Calculated properties

* monoclinic Pt2Bi3Te (P2_1, no. 4): r²SCAN+rVV10 E_above_hull 9 meV per atom, cohesion energy 4.04 eV atom⁻¹, D(EF) 0.43 per eV per atom, unenhanced Sommerfeld coefficient γ 6.06 mJ/(mol K²), crystallographic density Dx 12.59 g/cm^3, DFT+SOC formation energy -0.242 eV atom⁻¹
* Magnéli phase Ti7O13: r²SCAN+U vib. entropy (50 K) 10 J/(mol K), vib. entropy (100 K) 56 J/(mol K), vib. entropy (200 K) 192 J/(mol K), vib. entropy (298 K) 324 J/(mol K), vib. entropy (600 K) 620 J/(mol K), vib. entropy (1000 K) 862 J/(mol K) [lab value: standard entropy = 356.72 J/(mol K) (298 K)]
* tetragonal Sc3TaCo4 (P4/mmm, no. 123): r2SCAN E_above_hull 12 meV per atom, cohesion energy 5.16 eV atom⁻¹, D(EF) 0.41 per eV per atom, unenhanced Sommerfeld coefficient γ 7.76 mJ/(mol K²), crystallographic density Dx 7.50 g/cm^3, DFT+SOC formation energy -0.295 eV atom⁻¹
* monoclinic La2CuIrO6 (P2_1/c, no. 14): r2SCAN E_above_hull 22 meV per atom, cohesion energy 5.89 eV atom⁻¹, D(EF) 0.19 per eV per atom, unenhanced Sommerfeld coefficient γ 4.5 mJ/(mol K²), crystallographic density Dx 8.32 g/cm^3, DFT+SOC formation energy -2.309 eV atom⁻¹
* tetragonal Cu3MoAs2 (P-4m2, no. 115): PBEsol+DMFT electronic specific heat coefficient Cel/T 4.674 mJ/(mol K²)
* cubic PrP (Fm-3m, no. 225): r²SCAN+rVV10 E_above_hull 0.0 meV per atom, D(EF) 0.08 per eV per atom, unenhanced Sommerfeld coefficient γ 0.40 mJ/(mol K²), crystallographic density Dx 5.44 g/cm^3 [lab value: density = 5.72 g/cm³]
* tetragonal CoPtAs (P4/nmm, no. 129): PBEsol+DMFT electronic specific heat coefficient Cel/T 2.616 mJ/(mol K²)
* NbVGe2Sb2 (P4mm): r2SCAN E_above_hull 35 meV per atom, cohesion energy 4.25 eV atom⁻¹, D(EF) 0.25 per eV per atom, unenhanced Sommerfeld coefficient γ 3.54 mJ/(mol K²), crystallographic density Dx 8.09 g/cm^3, DFT+SOC formation energy -0.262 eV atom⁻¹
* tetragonal Ti3RhPt2 (P4/mmm, no. 123): r2SCAN E_above_hull 35 meV per atom, cohesion energy 6.05 eV atom⁻¹, D(EF) 0.75 per eV per atom, unenhanced Sommerfeld coefficient γ 10.62 mJ/(mol K²), crystallographic density Dx 11.62 g/cm^3, DFT+SOC formation energy -0.900 eV atom⁻¹
* glassy Hf0.48Nb0.22La0.2Ti0.1O2.01: r²SCAN+rVV10 (remark: a learned potential made the glass) vibrational entropy at 300 K 2.49 k_B per atom, energy of zero-point motion 66.6 meV per atom
* orthorhombic PbBr2, at 4 GPa: r2SCAN lowest optical phonon frequency at Γ (imaginary shown as negative) 28.16 cm-1, direction-averaged CLTE at 300 K 16.38 ppm/K, overall Grueneisen parameter (T = 300 K) 1.580, isobaric heat capacity at 300 K 75.15 J/(mol K), absolute entropy at 298.15 K 145.56 J/(mol K) [lab value: PbBr2 (Pnma) at ambient pressure: heat capacity = 80.1 J/(mol K) (298.15 K, evaluated compilation), standard entropy = 161.5 J/(mol K) (298.15 K, evaluated compilation)]
* VCu4Zn5 (P4/mmm): r2SCAN cohesion energy 2.87 eV atom⁻¹, D(EF) 0.28 per eV per atom, unenhanced Sommerfeld coefficient γ 6.5 mJ/(mol K²), crystallographic density Dx 8.24 g/cm^3